Mg2CdZnSe4 (space group Amm2) was studied in MACE-MPA-0 (machine-learned potential), where its formation energy equals -0.95 eV/atom.
Within r²SCAN, GaVO4 (space group Pc) is found to have an electronic permittivity of 2.83, a lowest optical vibration at Γ of 60 cm⁻¹, a highest vibration at Γ, with the longitudinal shift of 1025 cm⁻¹ and a mean frequency of the polar vibrations of 189 cm⁻¹.
Within GW (G0W0@PBEsol), delafossite copper gallium oxide is found to have a computed smallest direct gap of 3.101 eV. Measurements on CuGaO2 (Pna21) find a band gap of 1.47 eV (powder, diffuse reflectance absorption edge).
BeCdSi2P4 (space group #82) (at T = 300 K) was studied in r²SCAN, where its frequency below which heat is carried in 100 nm grains (50%) equals 133 cm-1 and its frequency below which heat is carried in 100 nm grains (90%) equals 243 cm-1.
CsScCl3 (space group #194) was studied in r2SCAN+rVV10, where its magnetisation equals 0.016 T and its spin polarisation at Fermi level equals 45 %.
Within r²SCAN, CrCo2B4 (space group #71) is found to have a largest atomic moment of 1.00 μB, a magnetisation of 0.00 T, a size of the spin polarisation at Fermi level of 0.00 % and a lead of parallel spins over the best other order of -48 meV per magnetic atom.
the (001) RbNaLi6Si2O8 surface (space group #12) (terminated by Rb over 2 O) was studied in r²SCAN, where its tensile surface stress averaged over directions equals 0.2 N/m.
Within r²SCAN, Ca2LaTaO6 (space group #148) (ε_biax = +1.6% in the (0001) plane) is found to have a lowest optical phonon at the zone centre (negative if imaginary) of 118.0 cm⁻¹, a mean electronic relative permittivity of 4.057, a long-wavelength refractive index (mean over directions) of 2.014 and a birefringence (extraordinary less ordinary index) of -0.020.
Ag2GeS3 (space group #44) was studied in r2SCAN + spin-orbit coupling (remark: The undoped crystal's own electrons and holes change the coefficient by 10 μV/K or more up to 10¹⁹ per cm³ at 300 K, up to 10²⁰ at 600 K and up to 10²⁰ at 900 K, and the second set's often at heavier doping and lower temperature too. Those values, of which some even have their sign reversed, hang on the gap, and on giving electrons and holes the same relaxation time. r2SCAN usually makes a gap too narrow. HSE06 gives these bands a gap of 0.80 eV), where its undoped Seebeck coefficient (300 K) equals -191 μV/K, its undoped Seebeck coefficient (600 K) equals -110 μV/K and its undoped Seebeck coefficient (900 K) equals -112 μV/K.
ordered BaSe0.5S0.5 (space group #141) was studied in r2SCAN+rVV10 (remark: without LO-TO splitting), where its highest zone-center phonon frequency equals 190 cm-1.
BaSr3Zr4O12 (space group #6) was studied in r²SCAN, where its hydrostatic piezoelectric coefficient equals 0.4 pC/N, its largest piezoelectric shear coefficient equals 3.9 pC/N and its largest coupling of a shear thickness vibration equals 0.3 %.
Within SevenNet-l3i5 (machine-learned potential), MgHg3S2Te2 (space group #6) (ε_biax = +0.8% in the (001) plane) (remark: without LO-TO splitting) is found to have a highest zone-center phonon frequency of 305 cm-1.